Simulation summary

magnesium germanium nitride (MgGeN2) (P3m1, trigonal); rMS-RPBEl (remark: doubtful: the gap is so narrow that the bands may be inverted); electron effective mass: 0.11 m₀
Li2HgCdF6 (Cm); r2SCAN meta-GGA; effective electron mass at 14° to the c direction: 0.47 m₀; electron effective mass at 14° from the normal to the bc plane: 0.50 m₀; effective mass of electrons along the crystallographic b axis: 0.57 m₀
zinc cyanamide (ZnCN2) (I-42d, tetragonal), (110)-oriented surface, slab thickness = 6.2 Å; DFT (PBEsol); γ_surf: 0.3 J/m^2
Fm-3m Mg2Ge(111) on P63/mmc WSe2(0001); r²SCAN+rVV10; separation work: 0.443 J/m^2; shortest distance across the interface: 2.81 Å; interface dipole Δ: -0.932 eV
Hg3TiO2F6 (R-3m); r²SCAN+rVV10 shifted to the HSE06 gap; calculated excess of the optical onset over the energy gap: 1.60 eV; direct absorption onset at α = 10 μm⁻¹: 5.02 eV; direct-transition absorption coefficient α(589 nm): 0.00 per μm; ideal PCE at 0.5 μm absorber thickness (direct transitions only): 0.2 %
CaTi2O5 (Pbam, orthorhombic); r²SCAN with HSE06 band edges; p-type doping limit above the VBM: 1.59 eV
normal spinel magnesium aluminate; r²SCAN+rVV10; lattice thermal conductivity along the most conductive direction at 300 K (BTE, r2SCAN): 37.03 W/(m·K)
SnSe2 on PdSe2; r²SCAN+rVV10 with HSE06 band edges; ΔEc (SnSe2 relative to PdSe2): -1.25 eV
KTP-type rubidium titanyl phosphate; r²SCAN+D3; V/N: 14 A^3/atom [expt.: volume 14.00 Å³/atom (diffraction)]
Sr2AuSn (P21/m, monoclinic); r2SCAN meta-GGA; bare intraband plasma frequency ħω_p: 2.41 eV; lowest of the three principal unscreened plasma energies: 1.30 eV; ħω of the lowest plasmon: 10.41 eV; plasmonic FOM (−Re ε/Im ε) at 633 nm: 0.24; solar-weighted absorptance of an optically thick sample: 52 %; visible transmittance T_vis at a film thickness of 10 nm: 38 %
C17H16INO2 (P21, monoclinic); r²SCAN+rVV10; effective mass of electrons along the crystallographic b axis: 1.9 m₀; effective mass of electrons along the crystallographic a axis: 13 m₀
manganese (Mn) (Cmcm, orthorhombic); r2SCAN meta-GGA; elastic tensor component C11: 117 GPa; elastic tensor component C12: 67.2 GPa; elastic tensor component C13: 7.4 GPa; elastic tensor component C22: 147 GPa; elastic tensor component C23: 26.1 GPa; elastic tensor component C33: 187 GPa